Q: What does r2SCAN with HSE06 band edges give for interstitial O in Mg2Ge3O8 (space group C2/m) (in the growth that favours it most)?
A: The midgap formation energy is 3.25 eV.

Q: What does AM05 give for In4Sb3Se (space group Pmm2)?
A: The DOS near E_F (about ±0.2 eV) is 0.460 states/eV per atom.

Q: What does r2SCAN give for ZrPdZnIn (space group F-43m)?
A: The plasma energy ħω_p is 5.00 eV, the r.m.s. Fermi speed is 7.19 ×10⁵ m/s and the bulk resistivity × electron mean free path is 14.1 ×10⁻¹⁶ Ω m².

Q: What does PBEsol give for NaSbSe2 (space group R-3m)?
A: The theoretical smallest direct gap is 0.888 eV.
As measured, NaSbSe2 (Fm-3m) has a band gap of 1.3 eV (298 K, approximate).

Q: What does r2SCAN give for YNbN2 (space group P63/mmc) (temp. 600 K)?
A: The heat-carrier mean free path (median) is 61 nm, the median group velocity of heat-carrying phonons is 3.5 km/s and the median lifetime of the phonons responsible for heat conduction is 17 ps.

Task: estimate the r2SCAN+rVV10 with HSE06 band edges result for P on S's site in 1T-ZrS2 (space group P-3m1).
Answer: ZPL position for electron capture by a center of charge 0 1.14 eV, Franck–Condon relaxation energy on electron trapping by the 0 charge state 0.46 eV, mean phonon energy of the q → q − 1 electron-capture transition with q = 0 30 meV, lower bound on the Huang–Rhys factor S for electron capture in charge state 0 15.2, classical ΔE_b for nonradiative electron capture at charge 0 0.25 eV and emission maximum assuming radiative electron capture by a center of charge 0 0.68 eV

Q: What does r2SCAN give for La4RhIrAu2 (space group P2/m)?
A: The incompressibility is 64 GPa.

Task: estimate the r2SCAN+rVV10 shifted to the HSE06 gap result for K4Na2BiAs (space group P-6m2).
Answer: n(0) 2.72, ion-clamped dielectric constant 7.41, real refractive index (589 nm) 3.45, birefringence Δn at long wavelengths 0.128, birefringence (λ = 589 nm) 0.368 and direct optical absorption onset E_onset at 1 μm⁻¹ 0.79 eV

Q: What does HSE06 give for BiMnSe2Cl (space group C2/m)?
A: The theoretical electronic band gap is 1.90 eV.

Task: estimate the r2SCAN with HSE06 band edges result for O_i in MoTeO6 (space group R-3).
Answer: no. of unpaired electrons for defect charge +3 1, no. of unpaired electrons for defect charge +2 0.00, no. of unpaired electrons for defect charge +1 1 and no. of unpaired electrons for defect charge 0 0.00

Q: What does r2SCAN with spin–orbit coupling give for CsLi2BiI6 (space group R-3)?
A: The hole-band spin splitting is 0.00 meV, the coefficient α of the SOC-induced valence-band spin splitting is 0.00 eV Å, the spin-orbit-induced spin splitting in the conduction band is 0.00 meV and the SOC-induced spin-splitting parameter α (conduction band) is 0.00 eV Å.

Q: What does AM05 give for Cl_i^{0} in RbCdInCl6 (space group P312) (cell size N_atoms = 27)?
A: The total magnetic moment per cell is 1 μ_B and the largest single-site spin moment (m_max) is 0.571 μ_B.

Q: What does r2SCAN with spin–orbit coupling give for ScCoPtSn (space group F-43m)?
A: The spin magnetization μ₀M is 0.34 T.

Task: estimate the r2SCAN result for LiGaSi (space group F-43m) (at 600 K).
Answer: phonon thermal conductivity 4.8 W m-1 K-1, κ_L (isotopically pure) 4.9 W m-1 K-1, lattice thermal conductivity at a grain size of 100 nm 3.4 W m-1 K-1, lattice heat diffusivity 2.0 mm²/s, C_V 2.42 MJ/(m³ K) and heat-capacity-weighted anharmonic linewidth (% of frequency) 3.5

Q: What does HSE06 give for CsAuI4O12 (space group P-1)?
A: The theoretical electronic band gap is 3.42 eV.
In experiments on CsAuI4O12 (C2), the band gap is 2.6 eV.

Q: What does r2SCAN+U give for alluaudite-type NaCu4(AsO4)3?
A: The maximum sphere-projected spin moment is 0.75 μ_B and the energy by which the best altermagnetic configuration is favored over the best non-altermagnetic one is -8.2 meV per magnetic atom.

Task: estimate the r2SCAN result for Sc6CO3N2 (space group C2/m).
Answer: shear modulus 142 GPa, Young's modulus 341 GPa, lateral contraction ratio ν 0.20, mass density 4.34 g cm⁻³, bulk modulus 192 GPa and universal anisotropic index 0.01

Q: What does r2SCAN give for the (111) surface of YGe2 (space group Cmcm) (ending in half a plane of Ge over Ge)?
A: The scalar surface stress ½ Tr f (positive if tensile) is 1.1 N/m.

Task: estimate the r2SCAN+U result for FePtSbO6 (space group P-31c).
Answer: Fe-projected mean phonon frequency 216 cm-1, Pt-projected mean phonon frequency 206 cm-1, Sb-projected mean phonon frequency 235 cm-1 and O-projected mean phonon frequency 487 cm-1

Task: estimate the DD-RSH-CAM result for Ba_K in KNaLaNbO5 (space group P4/nmm) (remark: further charges may be stable).
Answer: ε(+1/0) − E_v 5.76 eV and E_c − ε(+1/0) 1.00 eV

Task: estimate the r2SCAN+rVV10 result for C18H16FNO (space group P21).
Answer: energy above the hull (EAH) 263 meV per atom, cohesive energy 5.06 eV per atom and mass density 1.39 g cm⁻³

Task: estimate the HSE06 result for gallium phosphide (space group I4mm).
Answer: theoretical electronic band gap 0.00 eV
Experimentally, GaP (phase not stated) has a band gap of 2.34 eV (0 K value listed with Varshni parameters).

Q: What does r2SCAN give for U2Os2Zn (space group Immm)?
A: The principal component of the electric field gradient at the zinc site is 10.4 ×10²¹ V/m², the asymmetry parameter of the electric field gradient at Zn is 0.46, the Zn quadrupolar coupling magnitude is 30.6 MHz and the highest ν_NQR(Zn) is 8.83 MHz.

Task: estimate the PBEsol result for GaAl5P4As2 (space group Cm) (+2% (001) biaxial strain).
Answer: average electron effective mass 0.23 m_0